Computed values

When YNi₄In [Cmmm, No. 65] is calculated with r²SCAN, the optical dielectric constant (real part, 633 nm) is -9.8 and the imaginary part of the dielectric function at 633 nm is 18.

We ran r2SCAN+rVV10 on RbPb₂PuBr₈ [P2/m, No. 10] and found that its hull distance is 76 meV/atom, its E_coh is 3.33 eV atom⁻¹, its density ρ is 5.12 g/cm³ and its formation energy with SOC is -1.394 eV atom⁻¹.

We ran r²SCAN on HfNiIrSn [F4̄3m, No. 216] and found that its ΔH_f is -0.55 eV atom⁻¹.

When Ni12GaSi3 [P4/mmm] is calculated with r²SCAN, the ΔH_f is -0.40 eV atom⁻¹.

We ran HSE06 on Y₂AsTe [R3̄m, No. 166] and found that its ΔH_f is -1.76 eV atom⁻¹.

We ran r2SCAN+rVV10 on single-layer WS₂ contacted by W(100) and found that its work of separation without relaxation is 1.93 J m-2, its interlayer spacing at the contact is 2.30 Å, its WF of the contact is 4.21 eV and its vacuum level shift on adding the 2D layer is 0.334 eV.

We ran r²SCAN on the (0 0 1) surface plane of yttrium sulfide [Pnma, No. 62] (outermost layer Y, subsurface S) and found that its outward relaxation of surface Y atoms relative to the slab center is -0.67 Å.

When ZrPd₉In₂ [P4/mmm, No. 123] is calculated with r²SCAN, the number of 4d electrons per zirconium atom in filled states is 2.8, the centroid of the occupied Zr 4d PDOS (E_F = 0) is -2.98 eV, the number of 4d electrons per palladium atom in filled states is 9.3, the centroid of the occupied Pd 4d PDOS (E_F = 0) is -2.63 eV, the number of 5s electrons per indium atom in filled states is 1.2 and the centroid of the occupied In 5s PDOS (E_F = 0) is -5.71 eV.

When In₀.₀₆₂₅Al₀.₀₆₂₅Ga₀.₈₇₅As₀.₆₂₅P₀.₃₁₂₅Sb₀.₀₆₂₅/Ge₀.₉₃₇₅Sn₀.₀₆₂₅, (110) orientation, at the in-plane lattice constant of Ge is calculated with HSE06 + SOC, the VBO (In₀.₀₆₂₅Al₀.₀₆₂₅Ga₀.₈₇₅As₀.₆₂₅P₀.₃₁₂₅Sb₀.₀₆₂₅ relative to Ge₀.₉₃₇₅Sn₀.₀₆₂₅) is -0.738 eV, the calculated band gap E_g of In₀.₀₆₂₅Al₀.₀₆₂₅Ga₀.₈₇₅As₀.₆₂₅P₀.₃₁₂₅Sb₀.₀₆₂₅ is 1.421 eV and the calculated band gap E_g of Ge₀.₉₃₇₅Sn₀.₀₆₂₅ is 0.482 eV.

We ran HSE06 + SOC on n-type carriers in HfTi₂Ni₂Pd₂As₄ [Pm, No. 6] and found that its absolute Seebeck coefficient S(T = 300 K) at doping level N = 1e+18 cm⁻³ is -14 uV/K, its absolute Seebeck coefficient S(T = 300 K) at doping level N = 1e+19 cm⁻³ is -15 uV/K, its absolute Seebeck coefficient S(T = 300 K) at doping level N = 1e+20 cm⁻³ is -21 uV/K and its absolute Seebeck coefficient S(T = 300 K) at doping level N = 1e+21 cm⁻³ is -35 uV/K.

We ran r²SCAN on Sr₃PtIn₃ [C2/m, No. 12] and found that its number of 5d electrons per platinum atom in filled states is 9.2, its centroid of the occupied Pt 5d PDOS (E_F = 0) is -3.03 eV, its number of 5s electrons per indium atom in filled states is 1.5, its centroid of the occupied In 5s PDOS (E_F = 0) is -5.31 eV, its number of 5p electrons per indium atom in filled states is 2.6 and its centroid of the occupied In 5p PDOS (E_F = 0) is -1.72 eV.

When orthorhombic perovskite BaTiO₃(010) on a pyrochlore Gd₂Ti₂O₇(110) substrate is calculated with r2SCAN+rVV10, the work of separation per unit area is 1.32 J m-2, the shortest interfacial contact distance is 1.79 Å and the interfacial dipole is 0.19 eV.

We ran r2SCAN+rVV10 on Ruddlesden-Popper Ba₂ZrS₄ and found that its energy separation between the two highest valence bands is 0.12 eV.

When copper nickel tin sulfide [C2, No. 5] is calculated with r²SCAN, the K/G is 2.64, the speed of longitudinal sound waves is 4.93 km s⁻¹, the transverse wave speed c_T is 2.47 km s⁻¹, the mean acoustic wave velocity is 2.77 km s⁻¹, the characteristic Debye temperature Θ is 309 K and the lower limit of lattice thermal conductivity is 0.77 W m-1 K-1.

We ran r²SCAN on AgInGa₂ [P2₁/m, No. 11] and found that its imaginary part of the interband dielectric function at 0.5 eV is 102, its imaginary part of the interband dielectric function at 0.75 eV is 55, its imaginary part of the interband dielectric function at 1 eV is 46, its imaginary part of the interband dielectric function at 1.25 eV is 42, its imaginary part of the interband dielectric function at 1.5 eV is 36 and its imaginary part of the interband dielectric function at 2 eV is 27.

We ran r2SCAN+rVV10 on SrCa2SnBr8 [P2/m] and found that its magnitude of the Ca quadrupole coupling constant is 0.663 MHz, its highest NQR transition frequency for Ca is 0.129 MHz, its EFG V_zz (Sn) is 1.96 ×10²¹ V/m² and its Sn-site field-gradient asymmetry parameter is 0.34.

When cubic double perovskite Ba₂CaMoO₆ is calculated with r²SCAN, the E_g (r2SCAN, no SOC) is 2.50 eV.

We ran r²SCAN on Pd₄CuAgAu₂ [P4/mmm, No. 123] and found that its EFG V_zz (Pd) is -2.09 ×10²¹ V/m², its Pd-site field-gradient asymmetry parameter is 0.56, its magnitude of the Pd quadrupole coupling constant is 33.4 MHz, its highest NQR transition frequency for Pd is 9.49 MHz, its EFG V_zz (Cu) is -0.39 ×10²¹ V/m² and its Cu-site field-gradient asymmetry parameter is 0.00.

We ran r²SCAN on BaNi₂Zn₉ [I4₁/amd, No. 141] and found that its spectral width of the hyperbolic regime is 0.00 eV and its average interband ε₂ between 800 and 2500 nm is 49.

We ran r²SCAN on HfCuGaGe [P4/nmm, No. 129] and found that its reflectance dip wavelength is 530 nm and its R_min at the reflectivity dip is 42 %.

When Gd₂TiO₅ [P2₁/c, No. 14] is calculated with r²SCAN, the mean net atomic charge of Gd from Bader analysis is 2.18 e, the mean net atomic charge of Ti from Bader analysis is 2.22 e and the mean net atomic charge of O from Bader analysis is -1.32 e.

When Cd₃ZnTe₄ [R3m, No. 160] is calculated with PBEsol (remark: without LO-TO splitting), the maximum zone-center phonon frequency (no LO-TO splitting) is 182 1/cm.

We ran HSE06 on potassium hexafluoronickelate(IV) [Fm3̄m, No. 225] and found that its calculated energy gap is 4.59 eV.

We ran r²SCAN on CoIrPt₆ [I4/mmm, No. 139] and found that its ΔH_f is -0.06 eV atom⁻¹.

We ran r2SCAN+U on AgMo₂O₂(PO₄)(P₂O₇) [P2₁/c, No. 14] and found that its modulus of rigidity (G) is 33.8 GPa, its Young's modulus (Y) is 85.9 GPa, its Poisson's ratio ν is 0.27, its density ρ is 3.98 g/cm³, its bulk modulus is 59.3 GPa and its universal elastic anisotropy index is 1.8.

We ran r2SCAN with HSE06 band edges on Ga vacancy in Ca5Ga6O14 [Cmc21] (site 8b at 0.24 0.1 0.27, in the growth that favours it most) and found that its formation energy (E_F = E_g/2) is 4.26 eV.

We ran r2SCAN+rVV10 on AlFeB₂O₆ [R3̄, No. 148] (remark: not the ground state; doubtful) and found that its average electron effective mass is 7.73 m_0.

When samarium dihydride [Fm3̄m, No. 225] is calculated with r²SCAN, the samarium 5d density of states at the Fermi energy per eV per samarium atom is 0.65 and the hydrogen 1s density of states at the Fermi energy per eV per hydrogen atom is 0.005.

We ran r²SCAN on HfZrBiP [P6̄m2, No. 187] and found that its imaginary part of the interband dielectric function at 3 eV is 16 and its imaginary part of the interband dielectric function at 5 eV is 8.9.

We ran PBEsol on wurtzite mercury selenide and found that its average volume per atom is 28.9 Å^3/atom. Experiment gives HgSe (F-43m) a volume of 28.15 Å³/atom (diffraction).

When MgHgSi₂As₄ [I4̄, No. 82] is calculated with r²SCAN, the modulus of rigidity (G) is 34 GPa and the Young's modulus (Y) is 86 GPa.

We ran r²SCAN on the (0001) surface plane of Ru₇B₃ [P6₃mc, No. 186] (outermost layer 4 Ru, subsurface 3 Ru and, on the other side, outermost layer 3 B, subsurface 3 Ru) and found that its mean specific surface energy is 2.72 J m-2 and its mean surface stress (f_xx + f_yy)/2 (tension positive) is 0.7 N/m.